First-principles data

r2SCAN meta-GGA gives Rh2V3 (space group No. 139) an electronic density of states near the Fermi level (within about 0.2 eV) of 1.105 states/eV per atom.

r2SCAN meta-GGA gives dolomite calcium magnesium carbonate (space group No. 148) an atomic volume of 10.6 A^3/atom. In experiments on CaMg(CO3)2 (R-3), the volume is 10.65 Å³/atom (diffraction).

r2SCAN+rVV10 gives SnCl4·2H2O (space group No. 60) an average Bader charge of Sn of 2.30 e, an average Bader charge of O of -1.24 e, an average Bader charge of H of 0.64 e and an average Bader charge of Cl of -0.59 e.

r2SCAN meta-GGA gives Pb(IO3)2 (lead(II) iodate) (space group No. 14) a 6s-projected electron count per Pb site in the occupied bands of 1.9, a VBM-referenced center of mass of the occupied Pb 6s partial DOS of -4.89 eV, a 6p-projected electron count per Pb site in the occupied bands of 0.8, a VBM-referenced center of mass of the occupied Pb 6p partial DOS of -3.28 eV, a 5p-projected electron count per I site in the occupied bands of 2.3 and a VBM-referenced center of mass of the occupied I 5p partial DOS of -5.02 eV.

r2SCAN+rVV10 with HSE06 band edges predicts that a S vacancy defect in SnHgAg2Te2S2 (space group No. 5) (in the growth limit that most favours this defect) (remark: further charges may be stable) has a ΔEf(q = +2) with the Fermi energy at the VBM of 1.39 eV, a ΔEf(q = +1) with the Fermi energy at the VBM of 1.11 eV and a ΔEf(q = 0) with the Fermi energy at the VBM of 0.97 eV.

r2SCAN+rVV10 gives Pd4Se (001) deposited on MgS (100) a shortest distance across the interface of 2.35 angstrom and a dipole-induced potential shift at the interface of 0.591 eV.

HSE06+D3 predicts that cubic BAs (space group F-43m) has a magnetic moment per atom of 0.00 μB per atom.

r2SCAN meta-GGA predicts that GaAu2Sc2 (space group No. 127) has a shear modulus G of 36.4 GPa, a Young's modulus of 98.0 GPa, a lateral contraction ratio ν of 0.35, a volumetric mass density of 9.48 g cm⁻³, a bulk modulus of elasticity of 106 GPa and a universal elastic anisotropy (AU) of 1.2.

r2SCAN+rVV10 gives MgCu2GeTe4 (space group No. 121) a formation energy relative to the convex hull of 31 meV atom⁻¹, a cohesion energy of 3.33 eV atom⁻¹, a volumetric mass density of 5.44 g cm⁻³ and a ΔEf with SOC of -0.303 eV atom⁻¹.

r2SCAN meta-GGA gives GaMg2AgTe4 (space group No. 82) a volumetric mass density of 4.74 g cm⁻³, an energy relative to competing phases of 21 meV atom⁻¹ and a cohesion energy of 2.95 eV atom⁻¹.

r2SCAN meta-GGA gives WHfBaO6 (space group No. 62) a theoretical band gap Eg of 3.84 eV.

r2SCAN meta-GGA predicts that InZnRhLa2 (space group No. 11) has an average Bader charge of La of 1.32 e, an average Bader charge of Rh of -1.28 e, an average Bader charge of Zn of -0.35 e and an average Bader charge of In of -1.01 e.